| crystal | space group | system | theory | remark | result | measured |
|---|---|---|---|---|---|---|
| C24H16Cl2CuN2O4 | No. 2 | - | r²SCAN+rVV10 | - | elastic constant (C11) 27.6 GPa; elastic constant (C12) 31.9 GPa; elastic constant (C13) 14.0 GPa; elastic constant (C22) 50.3 GPa; elastic constant (C23) 6.9 GPa; elastic constant (C33) 34.5 GPa | - |
| AsS3Sc | No. 62 | T/K = 300 | r²SCAN+rVV10 | - | frequency below which heat is carried in 100 nm grains (50%) 79 cm-1; frequency below which heat is carried in 100 nm grains (90%) 165 cm-1 | - |
| rh-In2O3 | - | magnesium replacing indium, Δμ at the growth limit of lowest defect ΔH_f | r²SCAN with HSE06 band edges | further charges may be stable | formation energy with Fermi level at valence band top (charge +1) 2.33 eV; formation energy with Fermi level at valence band top (charge 0) 1.98 eV; formation energy with Fermi level at valence band top (charge -1) 3.00 eV | - |
| corundum (Al2O3) | - | - | r2SCAN | - | bulk modulus 256 GPa | bulk modulus = 239 GPa (powder, X-ray diffraction under hydrostatic compression) |